First-principles data

| Crystal | Space group | Case | Theory | Remark | Result | measured |
|---|---|---|---|---|---|---|
| Cs<sub>3</sub>Na<sub>2</sub>ScF<sub>9</sub> | #164 | - | DFT-HSE06 | - | calculated gap of one spin 9.59 eV | - |
| Ag<sub>2</sub>SnF<sub>7</sub> | #15 | - | DFT-r2SCAN | - | rms displacement along one axis at 298 K (Ag) 0.124 Å; rms displacement along one axis at 298 K (Sn) 0.100 Å; rms displacement along one axis at 298 K (F) 0.147 Å | - |
| SrAl<sub>2</sub>Ge<sub>2</sub> | #164 | - | DFT-r2SCAN | - | vibrational free energy (50 K) 35 meV/atom; vibrational free energy (100 K) 31 meV/atom; vibrational free energy (200 K) 14 meV/atom; vibrational free energy (298 K) -13 meV/atom; vibrational free energy (600 K) -139 meV/atom; vibrational free energy (1000 K) -366 meV/atom | - |
| BaPrCuTe<sub>3</sub> | #63 | - | r²SCAN+rVV10 shifted to the HSE06 gap | 4f levels left out | calculated onset above band gap 0.60 eV; onset of direct absorption at 10 per μm 2.75 eV; direct absorption at 589 nm 3.6 per μm; efficiency of an ideal solar cell 0.5 μm thick by direct absorption 17.4 % | - |
| Sr3CaF8 | I4/mmm | - | DFT-r2SCAN | - | electron density of states mass 0.55 m_e; effective density of conduction states at 300 K 1e+19 per cm³; distance to the next conduction band 1.06 eV; hole mass 3.4 m_e; hole density of states mass 7.9 m_e; effective density of valence states at 300 K 5.6e+20 per cm³ | - |
| Zr<sub>2</sub>Pd<sub>2</sub>AlSb | #122 | free carriers (electrons) | r²SCAN with spin–orbit coupling | The undoped crystal's own electrons and holes change the coefficient by 10 μV/K or more up to 10¹⁸ per cm³ at 600 K and up to 10¹⁹ at 900 K, and the second set's often at heavier doping and lower temperature too. Those values hang on the gap, and on giving electrons and holes the same relaxation time. HSE06 gives these bands a gap of 0.79 eV | highest power factor over relaxation time (300 K) 13 ×10¹⁰ W/(m K² s); highest power factor over relaxation time (600 K) 33 ×10¹⁰ W/(m K² s); highest power factor over relaxation time (900 K) 54 ×10¹⁰ W/(m K² s) | - |
| LiInNb<sub>3</sub>Cl<sub>9</sub> | #2 | - | DFT-r2SCAN | - | bulk modulus 22 GPa | - |
| IrCo6Ti5 | Cmmm | on the lattice of IrCo6Ni5 | r²SCAN+rVV10 | - | calculated band gap 0.00 eV | - |
| La2GeSi3 | Pmm2 | - | DFT-r2SCAN | - | volume 22.4 Å³/atom | - |
| I4/mcm BaTe2(100) on P-3m1 BaMg2Bi2(10-11) | - | - | r²SCAN+rVV10 | - | work of separation 0.526 J/m²; shortest distance across 2.80 Å; interface dipole 0.348 eV | - |
| Cs2NiU3O12 | R-3m | - | r²SCAN+U | - | calculated least direct gap 1.37 eV; calculated band gap with spin-orbit coupling 1.10 eV; calculated least direct gap with spin-orbit coupling 1.18 eV | - |
| Ca2TiTaN4 | P2/m | - | DFT-r2SCAN | - | elastic constant (C44) 148 GPa; elastic constant (C55) 146 GPa; elastic constant (C66) 153 GPa; elastic constant (C15) -12.6 GPa; elastic constant (C25) 12.4 GPa; elastic constant (C35) -0.4 GPa | - |
| Rb<sub>2</sub>Pt<sub>3</sub>S<sub>4</sub> | #69 | vacant platinum site, reduced coordinates (0.25, 0.25, 0), position 8e | r²SCAN+rVV10 with HSE06 band edges | further charges may be stable | unpaired electrons (charge +1) 1; unpaired electrons (charge 0) 2; unpaired electrons (charge -1) 1; unpaired electrons (charge -2) 0.00 | - |
| MnPd<sub>6</sub>Cu<sub>5</sub> | #65 | - | DFT-r2SCAN | - | resistivity times mean free path along worst axis 15.0 ×10⁻¹⁶ Ω m² | - |
| ThAl<sub>3</sub> | #194 | - | DFT-r2SCAN | - | root-mean-square Fermi velocity 5.58 10⁵ m/s; plasma frequency along a 4.24 eV; plasma frequency along b 4.24 eV; plasma frequency along c 5.19 eV | - |
| NaAg<sub>3</sub>TiSe<sub>4</sub> | #215 | - | DFT (LDA) | - | static permittivity 8.0 | - |
| LaFeF6 | Fm-3m | -1.6% biaxial strain in the (110) plane | DFT-HSE06 | - | largest spin moment on one atom 4.273 μB; energy relative to the unstrained cell 3.961 meV/atom; mean in-plane stress, positive in tension -2.089 GPa | - |
| layered CoLiO₂ | - | temperature: 300 | DFT-HSE06 | - | lattice thermal conductivity along c at 300 K by the Boltzmann equation in HSE06 7.57 W/(m K) | thermal conductivity 4 W/(m K) (polycrystal, 280 K, steady-state) |
| Cs<sub>3</sub>Ag<sub>2</sub>AcF<sub>9</sub> | #164 | - | DFT-r2SCAN | - | sizes of spin moments (with spin-orbit coupling, Ag) 0.31 μB; net spin moment (with spin-orbit coupling) 0.98 μB per formula unit | - |
| Mg<sub>3</sub>TaPt<sub>4</sub> | #123 | - | DFT-r2SCAN | - | calculated band gap with spin-orbit coupling 0.00 eV | - |
| CaCdPH | #166 | lattice fixed to that of CaZnPH | MS-B86bl | - | mean electron mass 0.51 m_e | - |
| Ni9Sn2S2 | I-4m2 | - | DFT-r2SCAN | - | elastic constant (C11) 241 GPa; elastic constant (C12) 128 GPa; elastic constant (C13) 124 GPa; elastic constant (C33) 236 GPa; elastic constant (C44) 67.1 GPa; elastic constant (C66) 77.8 GPa | - |
| AmP | #166 | - | DFT-PBEsol | not the ground state | energy of formation -1.26 eV/atom | - |
| marcasite-type RuAs<sub>2</sub> | - | - | DFT-HSE06 | without LO-TO splitting | top optical phonon 313 cm-1 | - |
| HfSi<sub>2</sub>/F-terminated diamond(001) Schottky junction | - | - | r²SCAN with HSE06 band edges | this method failed its lab check | electron barrier 1.12 eV; hole barrier 4.18 eV | - |
| Cd<sub>3</sub>ZnSe<sub>4</sub> | #160 | at 1 gigapascals | DFT-HSE06 | - | change in volume -1.823 % | - |
| Ca2Ni6P5 | I4/mmm | - | DFT-r2SCAN | - | states at the Fermi level 0.53 per eV per atom | - |
| Ag2(NH3)4SO4 | P-421c | - | r²SCAN+rVV10 and r²SCAN | - | largest longitudinal e 0.04 C/m²; largest longitudinal d 1.8 pC/N; largest shear d 3.3 pC/N; size of hydrostatic d 0.0 pC/N; largest longitudinal g 38.2 mV m/N; largest thickness coupling k2 0.1 % | - |
| (100)-oriented BaMnF<sub>4</sub> surface | #36 | BaMnF<sub>4</sub>-terminated, with BaMnF<sub>4</sub> beneath | r²SCAN+U | - | filled surface states above valence top 0.18 eV; empty surface states below conduction bottom 0.15 eV; tensile surface stress averaged over directions 0.6 N/m | - |
| Ba<sub>2</sub>IrO<sub>4</sub> | #139 | - | SevenNet-0 (machine-learned potential) | - | volume 15.9 Å³/atom | - |
| SrNi<sub>2</sub>Ga<sub>2</sub> | #70 | - | DFT-r2SCAN | - | mean Bader charge (Sr) 1.40 e; mean Bader charge (Ni) -0.57 e; mean Bader charge (Ga) -0.14 e | - |
| V<sub>2</sub>MoGe | #40 | - | DFT-r2SCAN | - | calculated band gap 0.00 eV | - |